DFT results

r2SCAN gives Zr5Ga2Sb (I4/mcm) a nearest neighbours (Ga–Ga) of 2.77 Å, a nearest neighbours (Zr–Ga) of 2.82 Å and a nearest neighbours (Zr–Sb) of 3.02 Å. r2SCAN gives Y5RuAu4 (P4/mmm) (remark: metallic, and in good metals electrons carry most of the heat) a bulk over shear modulus of 2.74, a longitudinal sound speed of 3.85 km/s, a transverse sound speed of 1.91 km/s, a mean sound speed of 2.14 km/s, a Debye temperature of 227 K and a minimum lattice thermal conductivity of 0.54 W/(m K). r2SCAN predicts that HfZrPt (Pnma) has an electrons per atom (filled shells, Hf 5d) of 3.0, a band centre from the Fermi level (filled shells, Hf 5d) of -2.74 eV, an electrons per atom (filled shells, Zr 4d) of 3.0, a band centre from the Fermi level (filled shells, Zr 4d) of -2.26 eV, an electrons per atom (filled shells, Pt 5d) of 8.7 and a band centre from the Fermi level (filled shells, Pt 5d) of -4.60 eV. r2SCAN gives BaAl2Sb2O7 (R32) (at a temperature of 600 K) a lattice thermal conductivity (a) of 1.6 W/(m K), a lattice thermal conductivity (b) of 1.6 W/(m K) and a lattice thermal conductivity (c) of 1.2 W/(m K). HSE06 predicts that hexagonal lithium peroxide (+1.5% [1-100] uniaxial strain, lateral dimensions fixed) has a computed band gap of 4.6 eV. Experimentally, unstrained LiO (P63/mmc) has an optical gap of 3.0 eV (powder, 295 K, UV/Vis diffuse reflectance). r2SCAN+rVV10 gives Tl3SmY2Se6 (C2/m) an electrons per atom (filled shells, Tl 6s) of 1.9, a band centre from the valence band top (filled shells, Tl 6s) of -4.95 eV, an electrons per atom (filled shells, Tl 6p) of 0.9, an electrons per atom (filled shells, Sm 5d) of 1.8, an electrons per atom (filled shells, Y 4d) of 1.8 and an electrons per atom (filled shells, Se 4p) of 4.7. r2SCAN+U gives BaSr2Fe2O6 (I4/mmm) a rms displacement at 298 K (Ba, c) of 0.077 Å, a rms displacement at 298 K (Ba, perpendicular to c) of 0.077 Å, a rms displacement at 298 K (Sr, c) of 0.075 Å, a rms displacement at 298 K (Sr, perpendicular to c) of 0.086 Å, a rms displacement at 298 K (Fe, c) of 0.070 Å and a rms displacement at 298 K (Fe, perpendicular to c) of 0.066 Å. r2SCAN shifted to the HSE06 gap gives NaAu2F7 (C2/c) a refractive index at long wavelengths of 1.64, an electronic permittivity of 2.69, a refractive index at 589 nm of 1.67, a birefringence at long wavelengths of 0.221, a birefringence at 589 nm of 0.244 and a Abbe number of 33.